Calculated properties

| Compound | Space group | Case | Theory | Result | experiment |
|---|---|---|---|---|---|
| sodium bismuth cadmium fluoride NaBiCd₂F₈ | I4/mmm | - | HSE | computed least direct gap 6.09 eV | - |
| Sn₂PN₃ | Cmc2₁ | - | r²SCAN | magnetic moment 0.0 μB per atom | - |
| Mg-doped (10^18 cm⁻³) GaAs alloyed with 30% AlAs and grown at 800 °C with an anion share of 0.5 | - | - | r2SCAN | log10 of the holes per cm³ 17.89; supersaturation -0.473 eV | - |
| Sn₂OF₂ | C2/m | under biaxial strain of +1.6% in the (100) plane | rev-vdW-DF2 | lattice constant a 9.094 Å; lattice constant b 8.032 Å; lattice constant c 5.262 Å; density 5.089 g/cm³; mean distance to the nearest neighbour 2.136 Å; shortest distance from O to its first shell of neighbours 2.082 Å | Sn2OF2 (C2/m): a = 9.296, b = 8.076, c = 5.074 Å (diffraction structure determination, on the paper's own axes); unstrained Sn2OF2 (C2/m): density = 5.11 g/cm³ (single crystal, measured density) |
| Hg2PtI6 | P-1 | - | optB86b-vdW | density 6.84 g/cm³ | - |
| LuHCl₂ | R3m | - | r2SCAN+rVV10 | exfoliation energy 13.6 meV/Å² | - |
| CdTeMoO₆ | P4̄2₁m | 2D slab, 2-layer stack | r2SCAN+D3(BJ) | cleavage energy 0.6 J/m² | - |
| FeF3 | Pm-3m | - | r2SCAN+U fit to orders | magnon bandwidth by the fit to orders 68 meV; Curie-Weiss temperature by the fit to orders -718 K; magnon speed by the fit to orders 22.6 km/s; mean-field Néel temperature by the fit to orders 658 K | FeF3 (R-3c): Curie-Weiss temperature = -610 K (crystalline) |
| bismuth sulfide Bi₂S₃ | R3̄m | - | MACE-MPA-0+D3(BJ) (machine-learned potential) | bulk modulus 30 GPa | Bi2S3 (Pnma): bulk modulus = 36.6 GPa |
| Co₂Ni₂PtBe intermetallic | P4/mmm | double counting: fixed, kelvin: 600 | PBEsol+DMFT at 600 K with a fixed double counting, paramagnetic | paramagnet's gap by DMFT 0.0 eV; mass enhancement by DMFT 2.9; electronic heat capacity coefficient γ by DMFT, per formula unit 102.5 mJ/(mol K²); paramagnet's largest lasting local moment along one axis by DMFT 1.3 μB; largest instantaneous local moment along one axis by DMFT 1.78 μB | - |
| NiAs-type PtSn | P63/mmc | - | revPBE | density of states within about 0.2 eV of the Fermi level 0.361 states/eV per atom; mean Fermi velocity 9.882 10⁵ m/s | - |
| SiB₆O₁₁ | C2 | compare: mixture | PBEsol against the same mixture | energy in PBEsol above the mixture of its competing phases 10 meV per atom | - |
| potassium copper sulfide K₃Cu₃S₄ | P6̄m2 | wavelength: 633, thickness: 10 | r²SCAN | least plasma energy over polarisations 0.16 eV; width of the clear window above the lowest plasmon 0.00 eV; reflectance at 633 nm 17 %; plasmonic quality −ε1/ε2 at 633 nm 0.00; lightness L* 43; redness a* 16 | - |
| antifluorite Mg₂Ge | Fm3̄m | external pressure of 3 GPa | GGA-PBEsol | longitudinal speed of sound in a polycrystal 6.234 km/s; transverse speed of sound in a polycrystal 3.798 km/s; elastic Debye temperature 457.1 K | Mg2Ge (Fm-3m) at ambient pressure: Debye temperature = 488 K |
| BiSb₅Te₉ | Cm | 2D slab, 2-layer stack | r2SCAN+D3(BJ) | cleavage energy 0.3 J/m² | - |
| LaYNb2O8 | I-4 | - | HSE | computed band gap 5.6 eV | - |
| CdTe (dopant: Sb, doping density: 10^16.65/cm³, growth: 800 °C at anion share 0.2) | - | - | HSE (33% exact exchange) defect energies in mass action | log10 of the holes per cm³ 15.73; log10 of the compensating charge per cm³ 14.74; supersaturation -0.700 eV | - |
| ordered CdS₀.₅Se₀.₅ | P4̄m2 | under uniaxial strain of +1% in the [001] direction | HSE06@PBE | computed smallest direct gap 1.612 eV | - |
| Pt₂Ga₃ intermetallic | P3̄m1 | under biaxial strain of +1.5% in the (0001) plane | GGA-PBEsol | lattice constant a 4.307 Å; lattice constant c 5.143 Å; density 12.05 g/cm³; mean distance to the nearest neighbour 2.519 Å; shortest distance from Ga to its first shell of neighbours 2.494 Å; longest distance from Ga to its first shell of neighbours 3.088 Å | unstrained Pt2Ga3 (D5_13, P-3m1): a = 4.22, c = 5.17 Å |
| potassium mercury selenide K₂Hg₅Se₆ | P1 | - | r2SCAN+rVV10 | formation energy -0.5 eV per atom | - |
| ordered In₀.₅Al₀.₅Sb | P3m1 | - | GGA-PBEsol | bulk modulus 48 GPa | - |
| CsTlPo₂ | I4/mcm | - | r2SCAN+rVV10 | shear modulus 8 GPa; Young's modulus 21 GPa | - |
| MgAl₂O₄ spinel | Fd3̄m | - | GGA-PBE | shear modulus 97 GPa; Young's modulus 247 GPa | shear modulus = 107 GPa (cubic, polycrystal, 293 K), Young's modulus = 240 GPa (spinel, ceramic, sintered, about 5% porosity) |
| InTaS2Se2 | P21/c | - | r²SCAN | computed band gap 0.0 eV | - |